HSE06 run on PtSr2O3 [Immm] finished: average volume per atom = 15.2 Å3/atom
HSE06 run on TaOCl3 [Immm] finished: calculated electronic band gap = 4.15 eV
r2SCAN run on Cu4Li3 [P-3], no spin finished: mass density = 4.60 g/cm^3, energy of cohesion = 2.88 eV atom⁻¹, N(EF) = 0.422 per eV per atom
r2SCAN+D4 run on SbC2H2I3 [R-3m] finished: magnetization M = 0.00 μ_B/atom
r2SCAN+U run on Cs2AgNiF6 [Pmma] finished: magnetization M = 0.00 μ_B/atom
PBEsol run on AgNaF2 [Pm], O_F center (site 5 of 6), 16.7% O finished: net spin magnetic moment per cell = 1 Bohr magnetons, largest on-site spin moment = 0.447 Bohr magnetons
PBE run on Nb2SiAs [P6_3/mmc] finished: density of electronic states g(E) within roughly 0.2 eV on either side of the Fermi level = 0.417 states/eV per atom
LDA run on HgMgS2 [P-4m2] finished: bulk modulus K = 64 GPa
r2SCAN run on LuNaO2 [R-3m] finished: average volume per atom = 13.1 Å3/atom
PBEsol+DMFT at 600 K with a fixed double counting, paramagnetic run on Co4LuB [P6/mmm], double counting: fixed, kelvin: 600 finished: charge gap of the paramagnetic DMFT solution = 0.0 eV, ratio of the DMFT effective mass to the band mass = 2.0, Sommerfeld constant per formula unit calculated within DMFT = 51.7 mJ/(mol K²), largest long-lived local moment along one axis in paramagnetic DMFT = 0.9 Bohr magnetons, maximum DMFT instantaneous local moment √⟨m_z²⟩ = 1.63 Bohr magnetons
optB86b-vdW run on GaMg2BiTe2 [P6_3/mmc] finished: magnetization M = 0.00 μ_B/atom
PBEsol run on WTaC [R3m] finished: orientationally averaged ρλ figure of merit = 9.241 10⁻¹⁶ Ω m², ab-plane ρ × λ = 9.157 10⁻¹⁶ Ω m², bulk resistivity × MFP, c direction = 9.413 10⁻¹⁶ Ω m², polycrystalline Poisson's ratio ν (Hill average) = 0.350, longitudinal sound speed in the polycrystalline material = 5.123 km/s, S-wave velocity of the polycrystalline material = 2.459 km/s
HSE06 run on InBiSe3 [R3m] finished: calculated electronic band gap = 1.22 eV [experiment: InBiSe3 (alloy, R-3m): band gap = 0.85 eV (film, optical)]
phonons alone in PBEsol, at 300 K run on InCuPd4Si [P4/mmm] finished: electron mean free path at 300 K = 25.2 nm
r2SCAN run on NaMgGe [P4/nmm] finished: lowest Γ-point phonon frequency excluding acoustic modes (imaginary reported as negative) = 102.0 cm⁻¹
DD-r2SCANH run on LiBC (lithium borocarbide) [P6_3/mmc] finished: calculated electronic band gap = 1.67 eV
r2SCAN run on IrNb2Ta3B2 [Amm2] finished: mass density = 13.75 g/cm^3, energy relative to the most stable decomposition products = 125 meV atom⁻¹, energy of cohesion = 7.60 eV atom⁻¹, N(EF) = 0.47 per eV per atom
r2SCAN run on Pt2LuSi [Pnma] finished: magnetization M = 0.00 μ_B/atom
optB86b-vdW run on Bi2GeI2 [R-3m] finished: magnetization M = 0.00 μ_B/atom
r2SCAN+U+rVV10 run on MnZn2MgO4 [P3m1] finished: largest local moment = 3.96 Bohr magnetons, saturation magnetization = 0.00 T, ferromagnetic stabilization energy relative to the lowest competing magnetic order = -132 meV per magnetic atom
r2SCAN run on YUSi [P4/nmm] finished: largest local moment = 1.85 Bohr magnetons, saturation magnetization = 0.12 T, absolute value of the spin polarization at EF = 3 %, ferromagnetic stabilization energy relative to the lowest competing magnetic order = -39.5 meV per magnetic atom
HSE06 with spin-orbit coupling run on Bi2IBr [C2/m] finished: HSE06 band gap including spin–orbit coupling = 0.04 eV, E_inv (HSE06, negative for inverted bands) = -0.23 eV, topological energy gap from the HSE06 hybrid functional = 0.04 eV
r2SCAN with spin-orbit coupling run on TlLi2CsCl4 [P-4m2] finished: r²SCAN band gap including spin–orbit coupling = 3.92 eV
PBEsol run on 2H-silicon carbide (remark: without LO-TO splitting) finished: maximum zone-center phonon frequency (no LO-TO splitting) = 826 cm⁻¹ [experiment: SiC (3-layer polytype, F-43m): highest zone-centre phonon = 795 cm⁻¹ (Raman)]
r2SCAN run on MnLa2LiO6 [P-1] (remark: the magnetic order is undecided) finished: magnetization M = 0.20 μ_B/atom
MACE-MPA-0+D3(BJ) (machine-learned potential) run on GaBPSb [P3m1] finished: C44 = 29.93 GPa, polycrystalline Poisson's ratio ν (Hill average) = 0.288, Vickers hardness predicted by an empirical model = 6.064 GPa, longitudinal sound speed in the polycrystalline material = 5.183 km/s, S-wave velocity of the polycrystalline material = 2.826 km/s, ΘD (elastic) = 350.1 K
LDA run on AlN (aluminum nitride) finished: C33 = 373.2 GPa, C44 = 114.8 GPa, polycrystalline Poisson's ratio ν (Hill average) = 0.255, Vickers hardness predicted by an empirical model = 18.69 GPa, longitudinal sound speed in the polycrystalline material = 10.65 km/s, S-wave velocity of the polycrystalline material = 6.106 km/s [experiment: C33 = 395 GPa (hexagonal, single crystal, 298 K), C44 = 125 GPa (wurtzite, 298 K), Poisson's ratio = 0.26, Knoop hardness = 1230 kgf/mm² (100 g load), longitudinal speed of sound = 10.45 km/s (ceramic, sintered, 1-2% porosity, typical value), transverse speed of sound = 6360 m/s]
r2SCAN+rVV10 run on Pd2CuBr2Cl4 [P-1] finished: largest local moment = 0.58 Bohr magnetons, saturation magnetization = 0.00 T, ferromagnetic stabilization energy relative to the lowest competing magnetic order = -3 meV per magnetic atom
HSE06 run on TaCoBa2Se6 [P-3m1] finished: calculated electronic band gap = 0.79 eV
r2SCAN run on V2ScH7 [Cmcm] finished: average volume per atom = 6.6 Å3/atom
r2SCAN run on In4NPAs2 [R3m], V_As⁰ center (site 1 of 2), 32-atom cell, from the pure elements finished: E_f = 2.03 eV
HSE06 run on ScLiS2 [R-3m], at 2 GPa finished: calculated Eg^dir = 3.660 eV